B2 LiPd, (111) plane strained biaxially by +2% / PET-MAD-S 1.6 (machine-learned potential) / volume: 13.4 Å³/atom; vs measured: unstrained LiPd (Pm-3m): volume 13.19 Å³/atom (diffraction)
GdCu2O4 (C2/c) / r2SCAN meta-GGA / net moment: 0.00 μB/atom
barium hexatitanate (P-1), evaluated at temperature T = 300 K / r2SCAN meta-GGA / median free path (heat carriers): 27 nm / median speed (heat carriers): 3.0 km/s / median lifetime (heat carriers): 8.5 ps
Zn2AsN3 (Cmc21) / r2SCAN meta-GGA / density: 5.97 g/cm³ / energy above competing phases: 3 meV/atom / cohesive energy: 3.46 eV/atom
CsHTe (Amm2) / r2SCAN+rVV10 / field gradient Vzz (H): 3.03 ×10²¹ V/m² / field gradient's asymmetry (H): 0.00 / quadrupole coupling size (H): 0.210 MHz / highest NQR line (H): 0.157 MHz / field gradient Vzz (Te): 85.8 ×10²¹ V/m² / field gradient's asymmetry (Te): 0.00
KZnP, (11-20) film, about 10 Å thick (on the ordered crystal's own axes), with Cs for the outermost K / HISS / computed smallest direct gap: 2.143 eV
NbW2Al (I41/amd) / HSE06 hybrid DFT / density of states within about 0.4 eV of the Fermi level: 0.622 states/eV per atom
TlAgRe2O8 (C2/m) / r2SCAN+rVV10 / distance to the next valence band: 0.12 eV
zinc(II) bromide (I41/acd), Mn dopant on a Zn site (Mn_Zn) / r2SCAN+rVV10 with HSE06 band edges (remark: further charges may be stable) / transition level above valence band (+1/0): 0.31 eV / transition level below conduction band (+1/0): 4.20 eV / transition level above valence band (0/-2): 4.44 eV / transition level below conduction band (0/-2): 0.08 eV
F-43m InP(100)/F-43m InAs(100) heterojunction, fit 4 / r2SCAN+rVV10 with dielectric-dependent hybrid r2SCAN band edges / valence offset (film less substrate): -0.41 eV
Bi6Ti3TeO18 (P1) / r2SCAN meta-GGA / electrons per atom (filled shells, Te 5s): 0.7 / band centre from the valence band top (filled shells, Te 5s): -9.65 eV / electrons per atom (filled shells, Te 5p): 1.2 / band centre from the valence band top (filled shells, Te 5p): -5.67 eV / electrons per atom (filled shells, O 2p): 5.0 / band centre from the valence band top (filled shells, O 2p): -2.42 eV
Ca4PtGa (C2/c) / r2SCAN meta-GGA / net spin moment (with spin-orbit coupling): 0.23 μB per formula unit
dicalcium hexaborate (P21/c), Li dopant on a Ca site (Li_Ca), Wyckoff 4e, x = 0.42, y = 0.16, z = 0.64 / r2SCAN with HSE06 band edges (remark: further charges may be stable) / transition level above valence band (0/-1): 1.73 eV / transition level below conduction band (0/-1): 5.79 eV
SrLaAuSTe2 (Cmcm), neutral La-on-Au antisite defect (La_Au), pure-element reservoirs, 36-atom supercell / PET-OMat-S+D3(BJ) (machine-learned potential) / defect formation energy: -0.42 eV
CdCoGe2O6 (C2/c) / r2SCAN+U / Neel temperature: 15 K / mean field temperature: 23 K / Curie Weiss temperature: -0.12 K / magnon bandwidth: 5.9 meV / fastest magnon speed: 1.5 km/s / slowest magnon speed: 0.85 km/s
CoAl/AlGaN2(000-1) metal-semiconductor junction / r2SCAN meta-GGA / interface energy: 1.81 J/m²
GdSb12As11Te36 (Cm) / r2SCAN+rVV10 / energy of formation: -0.11 eV/atom
Pd5Hg2Sn (P4/mmm) / DFT (PBEsol) / net moment: 0.00 μB/atom
zirconium disulphide (Fd-3m) / DFT (PBEsol) / computed band gap: 0.28 eV; vs measured: ZrS2 (P-3m1): band gap 1.82 eV
CaInBi4 (Cmcm) / r2SCAN+rVV10 / states at the Fermi level per eV per atom of its element (Ca 3d): 0.37 / states at the Fermi level per eV per atom of its element (In 5s): 0.11 / states at the Fermi level per eV per atom of its element (In 5p): 0.39 / states at the Fermi level per eV per atom of its element (Bi 6s): 0.045 / states at the Fermi level per eV per atom of its element (Bi 6p): 0.55
Hf2PSe(11-20) (R3m), 5.4 Å thin film / r2SCAN meta-GGA / mean distance to the nearest neighbour: 2.511 Å / distance between the film's outermost nuclei: 4.109 Å / shortest distance between two atoms: 2.428 Å
P63/mmc C(0001) contact to P42/n Ag4SiO4(101) / r2SCAN+rVV10 with HSE06 band edges (remark: this method failed a lab check: a barrier's change between two metals on one substrate) / electron barrier: 0.904 eV / hole barrier: 0.894 eV
Sr2CaPd3Bi4 (P-4m2) / r2SCAN+rVV10 / states at the Fermi level: 0.51 per eV per atom
PuSi (Pnma) / r2SCAN meta-GGA / electrons per atom (filled shells, Pu 6d): 2.3 / band centre from the Fermi level (filled shells, Pu 6d): -2.73 eV / electrons per atom (filled shells, Pu 5f): 5.4 / band centre from the Fermi level (filled shells, Pu 5f): -1.11 eV / electrons per atom (filled shells, Si 3p): 2.6 / band centre from the Fermi level (filled shells, Si 3p): -2.99 eV